Computed values

[a Pourbaix diagram (r2SCAN, with tabulated energies of ions and oxides)] Ga2Mg2N4Sr (space group Cm, No. 8), pH: 7: Pourbaix decomposition energy at pH 7 and 1.23 V = 3.12 eV per atom, atomic fraction lost to dissolution or gas evolution at pH 7 and 1.23 V (excluding O and H) = 78 %, volume of oxygen-bearing solid decomposition products relative to the original volume at 1.23 V and pH 7 = 0.5
[a Pourbaix diagram (r2SCAN, with tabulated energies of ions and oxides)] N8O24Sr16Ta6TcU (space group P1, No. 1), pH: 7: Pourbaix decomposition energy at pH 7 and 1.23 V = 1.22 eV per atom, atomic fraction lost to dissolution or gas evolution at pH 7 and 1.23 V (excluding O and H) = 73 %, volume of oxygen-bearing solid decomposition products relative to the original volume at 1.23 V and pH 7 = 0.5
[a Pourbaix diagram (r2SCAN, with tabulated energies of ions and oxides)] R-niobium pentoxide, pH: 7: Pourbaix decomposition energy at pH 7 and 1.23 V = 0.00 eV per atom, atomic fraction lost to dissolution or gas evolution at pH 7 and 1.23 V (excluding O and H) = 0.00 %, volume of oxygen-bearing solid decomposition products relative to the original volume at 1.23 V and pH 7 = 0.0
[a Pourbaix diagram (r2SCAN, with tabulated energies of ions and oxides)] Al2CaLi2MgN4 (space group P-1, No. 2), pH: 7: Pourbaix decomposition energy at pH 7 and 1.23 V = 3.20 eV per atom, atomic fraction lost to dissolution or gas evolution at pH 7 and 1.23 V (excluding O and H) = 80 %